Computed values

- Y2In2Se5S (space group Cm): vdW-DF3-opt2 E_form -1.2 eV/atom
- SrLa2Cu2O6 (space group I4/mmm, tetragonal): r2SCAN meta-GGA E_form -2.5 eV/atom
- CsClF6 (space group R-3m, rhombohedral): DFT-LDA E_form -1.5 eV/atom
- Zr3WN6 (space group Iba2, orthorhombic): r2SCAN meta-GGA E_form -1.4 eV/atom
- V3S2 (space group I4/mmm, tetragonal): rVV10 E_form -0.8 eV/atom
- Sr6Bi3IBr2 (space group C2/m, monoclinic): SevenNet-l3i5 (machine-learned potential) E_form -1.4 eV/atom
- YIrPdGe2 (space group I-4m2, tetragonal): r2SCAN meta-GGA E_form -0.8 eV/atom
- RbVBr6 (space group C2/m, monoclinic): GGA-PBEsol E_form -1.1 eV/atom
- La2Mg12In7 (space group P-3, trigonal): r2SCAN meta-GGA E_form -0.2 eV/atom
- Sr6Ag2NS (space group P2_1/c, monoclinic): r2SCAN+rVV10 E_form -0.7 eV/atom
- In5Ga3As8 (space group Pm, monoclinic): r2SCAN meta-GGA E_form -0.4 eV/atom
- MnCo2Pd (space group P4mm, tetragonal): vdW-DF-cx (remark: doubtful: it includes the strain energy of another functional's geometry) E_form 0.1 eV/atom
- Co5Al (space group P4/mmm, tetragonal): GGA-PBEsol E_form -0.1 eV/atom
- MgZn3CdTe5 (space group P1): GGA-PBEsol E_form -0.5 eV/atom
- HfV2Mn3 (space group P4/mmm, tetragonal): r2SCAN meta-GGA E_form -0.2 eV/atom
- Sc2AgMg (space group Cmcm, orthorhombic): HSE06 hybrid DFT (remark: doubtful: it includes the strain energy of another functional's geometry) E_form -0.2 eV/atom
- SrLaYBiSe6 (space group P2_1/c, monoclinic): r2SCAN meta-GGA E_form -1.7 eV/atom
- HfPt2S6 (space group C2/m, monoclinic): optB88-vdW (remark: doubtful: it includes the strain energy of another functional's geometry) E_form -0.9 eV/atom
- AgCuFe2Se4 (space group I-4, tetragonal): r2SCAN meta-GGA E_form -0.3 eV/atom
- K2NaLiS2 (space group P-4m2): PET-MAD-S 1.6 (machine-learned potential) E_form -1.4 eV/atom
- In4PAsSb2 (space group I-4, tetragonal): DFT-LDA (remark: doubtful: it includes the strain energy of another functional's geometry) E_form -0.1 eV/atom
- CuCrO2 (space group P63/mmc): r2SCAN+U E_form -1.7 eV/atom [experiment: CuCrO2 (delafossite 3R, R-3m): formation enthalpy = -670.8 kJ/mol (powder, 298 K, third-law analysis of literature emf data with measured heat capacity)]
- Bi2In2S3O3 (space group P1, triclinic): GGA-PBEsol E_form -0.8 eV/atom
- LiCuCl3 (space group Cmc2_1, orthorhombic): PET-OMat-S (machine-learned potential) (remark: doubtful: it includes the strain energy of another functional's geometry) E_form -1.1 eV/atom
- MgRhGa2 (space group Cmcm, orthorhombic): r2SCAN meta-GGA E_form -0.5 eV/atom
- C19H15N3O (space group P-1, triclinic): r2SCAN+rVV10 E_form 0.0 eV/atom
- AcSbS3 (space group Pnma, orthorhombic), NM calculation: r2SCAN+rVV10 E_form -1.4 eV/atom
- CuWO3 (space group Cm, monoclinic): r2SCAN meta-GGA E_form -1.8 eV/atom
- ZrCdAg2 (space group I-4m2, tetragonal): WC (remark: doubtful: it includes the strain energy of another functional's geometry) E_form -0.1 eV/atom
- Tl3PrSm2Se6 (space group C2/m, monoclinic): r2SCAN+rVV10 E_form -1.6 eV/atom
- SrLaON (space group R3m): r2SCAN meta-GGA E_form -2.2 eV/atom
- Cd2Sn2AsP2Sb (space group C2): r2SCAN meta-GGA E_form -0.1 eV/atom